Simulation summary

| Compound | Space group | System | Theory | Remark | Result | measured |
|---|---|---|---|---|---|---|
| RbSn2Cl5 | I4/mcm | - | r²SCAN+rVV10 | - | elastic stiffness C11 33.7 GPa; elastic stiffness C12 13.9 GPa; elastic stiffness C13 9.9 GPa; elastic stiffness C33 22.7 GPa; elastic stiffness C44 11.5 GPa; elastic stiffness C66 15.1 GPa | - |
| YBO2Se | Cmc2_1 | - | AM05 | - | computed band-gap energy 2.34 eV | band gap 3.45 eV (optical) |
| α-tungsten trioxide | P4/nmm | - | r²SCAN | - | average volume per atom 13.9 Å^3/atom | volume 13.83 Å³/atom (diffraction) |
| Ta4MnSi3 | I4/mcm | - | r²SCAN | - | elastic stiffness C11 374 GPa; elastic stiffness C12 145 GPa; elastic stiffness C13 103 GPa; elastic stiffness C33 382 GPa; elastic stiffness C44 79.1 GPa; elastic stiffness C66 154 GPa | - |
| LaRuAl4Ge2 | P4/mmm | - | r²SCAN+rVV10 | - | ρ_calc 5.48 g/cm3; energy relative to competing phases 31 meV/atom; E_coh 4.85 eV atom⁻¹; D(EF) 0.28 per eV per atom | - |
| HfSn(PO4)2 | C2/m | - | r²SCAN | - | modulus of rigidity (G) 39.3 GPa; Young's modulus of elasticity 98.6 GPa; Poisson's ratio ν 0.25; ρ_calc 4.85 g/cm3; bulk modulus 54.8 GPa; AU 1.3 | - |
| MgZrAl2 | P4/mmm | - | r²SCAN | - | D(EF) 0.27 per eV per atom | - |
| scheelite lutetium niobate | - | - | GGA-PBEsol | - | computed band-gap energy 3.70 eV | - |
| FrCdCmTe3 | Cmcm | - | r²SCAN+rVV10 | - | abs(ms) on Cm (SOC) 6.68 μ_B | - |
| KBrCl2 | R-3m | - | PET-OMAD-S (machine-learned potential) | - | average volume per atom 39.4 Å^3/atom | - |
| CdInSbS | R3m | (11-20) surface, 11.0 Å film | r²SCAN+SOC | doubtful: it includes the strain energy of another functional's geometry | E_surf 0.32 J/m2 | - |
| LiAlP2S6 | C2/c | sheet, 1 layer | HSE06+D3 | - | surface ionization potential (IP) 7.18 eV | - |